DFT results

According to CAM-B3LYP, AgCNS [C2/c] (+4.5% [100]/[010] shear strain) has a theoretical energy band gap of 6.49 eV. As measured, AgCNS (C2/c) has a band gap of 3.4 eV (powder, nanostructure, diffuse reflectance). According to HSE06, C6H22CuN4O8 [P-1] has a theoretical energy band gap of 4.00 eV.